{"compound": "In2K2TeS3", "space_group": "C2/c, monoclinic", "method": "r2SCAN+rVV10", "energy of formation [eV per atom]": -1.1}
{"compound": "AlNi5Si", "space_group": "P4/mmm, tetragonal", "method": "r2SCAN", "resistivity times mean free path along worst axis [×10⁻¹⁶ Ω m²]": 13.8, "spin polarisation of current [%]": 5}
{"compound": "amorphous Ta0.6Pb0.27Bi0.13O1.965", "method": "r2SCAN+rVV10", "remark": "a learned potential made the glass", "density [g/cm³]": 8.094, "Young's modulus [GPa]": 64.074, "mean coordination of the cations": 5.780, "mean bond length [Å]": 2.176, "formation energy [eV/atom]": -2.560}
{"compound": "amorphous Pb45Nb27Zr20Bi8 oxide", "method": "r2SCAN+rVV10", "remark": "a learned potential made the glass; the cells have voids", "Cahill-Pohl minimum thermal conductivity at 300 K [W/(m K)]": 0.54, "Cahill-Pohl minimum thermal conductivity at high temperature [W/(m K)]": 0.56, "longitudinal speed of sound [km/s]": 3.15, "transverse speed of sound [km/s]": 1.69}
{"compound": "monazite-type CaSO4", "space_group": "P21/c", "system": "electrons", "method": "r2SCAN with spin–orbit coupling", "highest power factor over relaxation time (300 K) [×10¹⁰ W/(m K² s)]": 2.9, "highest power factor over relaxation time (600 K) [×10¹⁰ W/(m K² s)]": 8.4, "highest power factor over relaxation time (900 K) [×10¹⁰ W/(m K² s)]": 14}
{"compound": "Sn3IrRh2Y3", "space_group": "P-62m, hexagonal", "method": "r2SCAN", "volume [Å³ per atom]": 21}
{"compound": "ScZnAgF6", "space_group": "P-31c, trigonal", "method": "r2SCAN", "vibrational free energy (50 K) [meV/atom]": 45, "vibrational free energy (100 K) [meV/atom]": 41, "vibrational free energy (200 K) [meV/atom]": 25, "vibrational free energy (298 K) [meV/atom]": 0.0, "vibrational free energy (600 K) [meV/atom]": -117, "vibrational free energy (1000 K) [meV/atom]": -330}
{"compound": "Rh8Cr", "space_group": "I4/mmm, tetragonal", "method": "r2SCAN", "resistivity times mean free path along worst axis [×10⁻¹⁶ Ω m²]": 5.59, "spin polarisation of current [%]": 40}
{"compound": "holmium hydroxide", "space_group": "P63/m, hexagonal", "system": "p-type transport", "method": "r2SCAN with spin–orbit coupling", "Seebeck coefficient at 300 K (doping 1e+18 per cm³) [μV/K]": 530, "Seebeck coefficient at 300 K (doping 1e+19 per cm³) [μV/K]": 333, "Seebeck coefficient at 300 K (doping 1e+20 per cm³) [μV/K]": 154, "Seebeck coefficient at 300 K (doping 1e+21 per cm³) [μV/K]": 58}
{"compound": "MgThSi2", "space_group": "I41/amd, tetragonal", "method": "r2SCAN", "wavelength (dip in reflectance) [nm]": 400, "reflectance (dip in reflectance) [%]": 50}
{"compound": "ZrRuAs", "space_group": "P-62m", "method": "r2SCAN", "reflectance (450 nm) [%]": 51, "reflectance (550 nm) [%]": 51, "reflectance (633 nm) [%]": 53, "reflectance (650 nm) [%]": 53}
{"compound": "IrGe4", "space_group": "P3121, trigonal", "method": "r2SCAN", "mean phonon frequency (Ir) [cm-1]": 139, "mean phonon frequency (Ge) [cm-1]": 165}
{"compound": "Ga2InLuN4", "space_group": "P3m1, trigonal", "method": "r2SCAN", "lowest optical phonon at the zone centre (negative if imaginary) [cm⁻¹]": 52.80, "mean lattice thermal conductivity at 300 K [W/(m K)]": 38.53, "lattice thermal conductivity across the c axis at 300 K [W/(m K)]": 48.22, "lattice thermal conductivity along the c axis at 300 K [W/(m K)]": 19.13, "mean lattice thermal conductivity at 300 K with a single isotope of each element [W/(m K)]": 39.46}
{"compound": "RhMoP", "space_group": "Pnma, orthorhombic", "method": "r2SCAN", "colour CIELAB (L*)": 79, "colour CIELAB (a*)": -1, "colour CIELAB (b*)": 5, "colour CIELAB (C*)": 5}
{"compound": "InGd3O6", "space_group": "R-3, rhombohedral", "system": "at a temperature of 300 K", "method": "r2SCAN", "cubic forces at classical thermal displacements percent of harmonic": 16, "four phonon percent of heat carrying phonons scattering": 3, "tunnelling percent of conductivity": 4}
{"compound": "indium(III) selenide", "space_group": "C2/m, monoclinic", "method": "r2SCAN+rVV10", "gap slope with pressure [meV/GPa]": -43.6, "calculated gap slope with log volume [eV]": 1.87, "calculated least direct gap slope with log volume [eV]": 1.41, "hydrostatic bulk modulus [GPa]": 42.8, "expt.": "bulk modulus 41.7 GPa (beta' (monoclinic, layered), powder, synchrotron XRD in diamond anvil cell)"}